CsBa2Br5 (P21/c) by r2SCAN+rVV10 -> volume 36.7 Å³/atom; vs experiment: volume = 37.36 Å³/atom (diffraction)
Ag2CdSiSeTe3 (Cm), Cm order with 50% unlike pairs by PET-OMAD-S (machine-learned potential) -> volume 29.2 Å³/atom
HgZnSSe (P3m1) by AM05 -> volume 24.0 Å³/atom
Tl2WBr6 (Fm-3m), biaxially strained by -1% in the (111) plane by r2SCAN -> volume 30.3 Å³/atom
ScPtP (P2_1/m) by r2SCAN -> volume 15.7 Å³/atom
Ba2Ni5Si4 (C2/m) by r2SCAN -> volume 18.3 Å³/atom
Lu2TiO5 (Cmcm) by r2SCAN -> volume 13.9 Å³/atom
Y2RuRhAl (Imm2) by r2SCAN -> volume 20.0 Å³/atom
YbRh3C (Pm-3m) by r2SCAN -> volume 14.1 Å³/atom
Rn (Im-3m), at 6 GPa by rVV10 -> volume 42.9 Å³/atom
MnCoPt2Ni2 (P2) by PET-OMat-S (machine-learned potential) -> volume 13.0 Å³/atom
Sc2IrPdAl4 (Amm2) by r2SCAN -> volume 17.2 Å³/atom
LaGa2 (I41/amd) by r2SCAN -> volume 23.8 Å³/atom; vs experiment: LaGa2 (P6/mmm): volume = 23.72 Å³/atom (293 K, diffraction)
LiBa4Ga5Se12 (P-421c) by PBEsol -> volume 27.1 Å³/atom; vs experiment: volume = 27.35 Å³/atom (93 K, diffraction)
V4O3F9 (P1) by r2SCAN+U -> volume 12.5 Å³/atom
C6H8N2O2S (P-1) by r2SCAN+rVV10 -> volume 9.2 Å³/atom; vs experiment: volume = 9.99 Å³/atom (293 K, diffraction)
AgCu5 (P4/mmm) by EAM (force field) -> volume 12.8 Å³/atom
cesium lead fluorocarbonate (CsPb(CO3)F) (P-6m2) by r2SCAN -> volume 18.1 Å³/atom; vs experiment: volume = 18.35 Å³/atom (293 K, diffraction)
LaFePdSi2 (I-4m2) by r2SCAN -> volume 17.8 Å³/atom
Ba2Th2ScSb3S2 (I4/mmm) by r2SCAN+rVV10 -> volume 30.8 Å³/atom
Ti2Ni2Sn (P4/mbm) by r2SCAN -> volume 14.7 Å³/atom
alpha-titanium by r2SCAN -> volume 17.4 Å³/atom; vs experiment: volume = 17.64 Å³/atom (diffraction)
La7ZnP2 (Pmc2_1) by r2SCAN+rVV10 -> volume 30.1 Å³/atom
VInF3 (Pm-3m) by AM05 -> volume 14.4 Å³/atom